Simulation summary

Compound & Symmetry & System & Functional & Remark & Result & measured \\
\hline
MgGeBi2 & R-3m & - & r²SCAN+rVV10 & - & density 7.30 g/cm³; energy above competing phases 94 meV/atom; cohesive energy 2.78 eV/atom; states at Fermi level 0.25 per eV per atom & - \\
HfTi2Pt4Sb4 & I-42m & electrons as charge carriers & r²SCAN + spin-orbit coupling & The undoped crystal's own electrons and holes change the coefficient by 10 μV/K or more up to 10¹⁹ per cm³ at 900 K, and the second set's often at heavier doping and lower temperature too. Those values hang on the gap, and on giving electrons and holes the same relaxation time. HSE06 gives these bands a gap of 1.36 eV & highest power factor over relaxation time (with a coefficient of at least 100 microvolt per K, 300 K) 8.3 ×10¹⁰ W/(m K² s) & - \\
Ba3LaNb2O9 & P-3m1 & - & r²SCAN & - & states at the Fermi level 0.28 per eV per atom & - \\
Hf5Fe4Ni & P4/mmm & - & r²SCAN & - & volume 16 Å³ per atom & - \\
ScRhIrSn & I-4m2 & - & r²SCAN & - & shear modulus 92.3 GPa; Young's modulus 238 GPa; Poisson ratio 0.29; density 11.6 g/cm³; hydrostatic bulk modulus 187 GPa; universal anisotropy index 0.24 & - \\
SrIn4 & Cmcm & - & r²SCAN & - & plasma frequency 5.58 eV; rms Fermi velocity 8.61 ×10⁵ m/s; resistivity times mean free path 14.3 ×10⁻¹⁶ Ω m²; lowest plasma frequency 4.85 eV; highest plasma frequency 6.22 eV; resistivity times mean free path along best axis 12.0 ×10⁻¹⁶ Ω m² & - \\
polar orthorhombic zirconia & - & Fe in an interstitial position & r²SCAN with HSE06 band edges & further charges may be stable & transition level above valence band (+4/+3) 1.15 eV; transition level below conduction band (+4/+3) 4.35 eV; transition level above valence band (+3/+2) 2.14 eV; transition level below conduction band (+3/+2) 3.35 eV; transition level above valence band (+2/+1) 2.87 eV; transition level below conduction band (+2/+1) 2.62 eV & - \\
ordered Mg0.5Zn0.5TiPd2 & R-3m & - & r²SCAN & - & interband ε2 (3 eV) 11; interband ε2 (5 eV) 6.7 & - \\
zinc blende Si0.5Ge0.5 & - & P dopant on a Si site paired with a B dopant on a Ge site, long-range-ordered alloy & HSE06 & P_Si(+1) can rearrange into a lower defect & binding energy (positive if they attract) (Fermi level at the valence band's top) 0.23 eV; binding energy (positive if they attract) (Fermi level at mid-gap) 0.23 eV; binding energy (positive if they attract) (Fermi level at the conduction band's bottom) 0.23 eV; binding energy (positive if they attract) (between neutral defects) 1.32 eV & - \\
CoZn3 & P63/mmc & - & r²SCAN & - & states at the Fermi level 0.40 per eV per atom & - \\
InNbO3 & R-3 & electrons as charge carriers & r²SCAN + spin-orbit coupling & The undoped crystal's own electrons and holes change the coefficient by 10 μV/K or more up to 10¹⁸ per cm³ at 900 K, and the second set's often at heavier doping and lower temperature too. Those values hang on the gap, and on giving electrons and holes the same relaxation time. r2SCAN usually makes a gap too narrow. HSE06 gives these bands a gap of 1.53 eV & Seebeck coefficient at 300 K (doping 1e+18 per cm³) -721 μV/K; Seebeck coefficient at 300 K (doping 1e+19 per cm³) -523 μV/K; Seebeck coefficient at 300 K (doping 1e+20 per cm³) -325 μV/K; Seebeck coefficient at 300 K (doping 1e+21 per cm³) -131 μV/K & - \\
MgZrV2O6 & P1 & - & r²SCAN+U & - & bulk over shear modulus 2.20; longitudinal sound speed 7.90 km/s; transverse sound speed 4.20 km/s; mean sound speed 4.69 km/s; Debye temperature 632 K; minimum lattice thermal conductivity 1.9 W/(m K) & - \\
Ca8CuN2 & C2/m & - & r²SCAN & - & states at the Fermi level per eV per atom of its element (Ca 3d) 0.41; states at the Fermi level per eV per atom of its element (Cu 3d) 0.030; states at the Fermi level per eV per atom of its element (N 2p) 0.082 & - \\
barium monoferrite (BaFe2O4) & Cmc21 & - & HSE06 & - & electronic permittivity 3.91; refractive index 1.98; birefringence 0.075; reflectance below the gap 0.108; electronic polarisability 12.8 Å³ per formula unit & - \\
dicobalt boride (Co2B) & I4/mcm & -1% [110] uniaxial strain & r²SCAN & - & density of states within about 0.2 eV of the Fermi level 0.539 states/eV per atom; spin polarisation near the Fermi level -62.10 %; largest spin moment on one atom 1.460 μB & unstrained Co2B (I4/mcm): ordered moment = 0.764 μB (for Co, saturation magnetization) \\
C5H6OS & P212121 & - & r²SCAN+rVV10 & - & electron density of states mass 7.1 m_e; effective density of conduction states at 300 K 4.8e+20 per cm³; distance to the next conduction band 0.00 eV; hole mass 5.5 m_e; hole density of states mass 5.8 m_e; effective density of valence states at 300 K 3.5e+20 per cm³ & - \\
BaCaSnSb2 & Cmc21 & T = 300 K & r²SCAN+rVV10 & - & lattice thermal conductivity (a) 0.94 W/(m K); lattice thermal conductivity (b) 0.57 W/(m K); lattice thermal conductivity (c) 0.74 W/(m K) & - \\
rhombohedral perovskite praseodymium aluminate & - & - & r²SCAN & - & formation energy -3.6 eV per atom & - \\
Ag4TiGeS6 & Cm & pressure: 8 GPa & GGA-PBEsol & - & volume 17 Å³ per atom & - \\
Ba6Ca2Ru3TaO18 & P3m1 & - & r²SCAN & has imaginary modes & most imaginary phonon frequency -66 cm-1; highest phonon frequency 853 cm-1; highest longitudinal phonon frequency at gamma 852 cm-1 & - \\
Ba2ZnMoO6 & Fm-3m & at 600 K & r²SCAN & - & frequency below which heat is carried (50%) 78 cm-1; frequency below which heat is carried (90%) 358 cm-1 & - \\
HgAs2O6 & P-31m & at 600 K & r²SCAN & - & lattice thermal conductivity within one 100 nm grain (a) 5.1 W/(m K); lattice thermal conductivity within one 100 nm grain (b) 5.1 W/(m K); lattice thermal conductivity within one 100 nm grain (c) 1.6 W/(m K) & - \\
V4CrRu3 & Pmmm & - & r²SCAN & - & nearest neighbours (V–Cr) 2.52 Å; nearest neighbours (V–Ru) 2.56 Å & - \\
ordered Al0.25In0.75Te2 & Cm & - & r²SCAN+D3(BJ) & - & volume 32 Å³ per atom & - \\
hafnium silicate (HfSiO4) & I41/amd & Si on the Hf site paired with a B dopant on a Si site & r²SCAN & the host may rearrange around B_Si–Si_Hf(+2) & binding energy (positive if they attract) (B_Si(+1) + Si_Hf(+1) → B_Si–Si_Hf(+2)) 0.93 eV & - \\
TlSrVS4 & P21/m & - & r²SCAN+rVV10 & - & mean Bader charge (Tl) 0.70 e; mean Bader charge (Sr) 1.55 e; mean Bader charge (V) 1.59 e; mean Bader charge (S) -0.96 e & - \\
C12H11CuIN3S2 & P-1 & - & r²SCAN+rVV10 & - & electrons per atom (filled shells, Cu 3d) 9.8; band centre from the valence band top (filled shells, Cu 3d) -1.08 eV; electrons per atom (filled shells, C 2p) 2.6; band centre from the valence band top (filled shells, C 2p) -6.45 eV; electrons per atom (filled shells, N 2p) 3.3; band centre from the valence band top (filled shells, N 2p) -5.32 eV & - \\
Mg2La2Pd & I4/mmm & +3% biaxial strain in (001), no Poisson relaxation & r²SCAN & - & lowest optical phonon at the zone centre (negative if imaginary) 44.84 cm⁻¹ & - \\
La3Mg2Al & P4/mmm & - & r²SCAN & - & calculated band gap 0.0 eV & - \\
BaCuBiP & P4/nmm & - & r²SCAN+rVV10 & - & states at Fermi level with spin-orbit coupling 0.42 per eV per atom & - \\
Y6SeO12 & R-3 & Li in an interstitial position, in equilibrium with the competing phases the host would decompose into & r²SCAN with HSE06 band edges & further charges may be stable & formation energy with Fermi level in mid gap 1.37 eV & - \\
Cu6InSi & Pmm2 & neutral Cu vacancy defect (site 3 of 4), cell size N_atoms = 32 & r²SCAN & - & density of states within about 0.4 eV of the Fermi level 0.294 states/eV per atom & - \\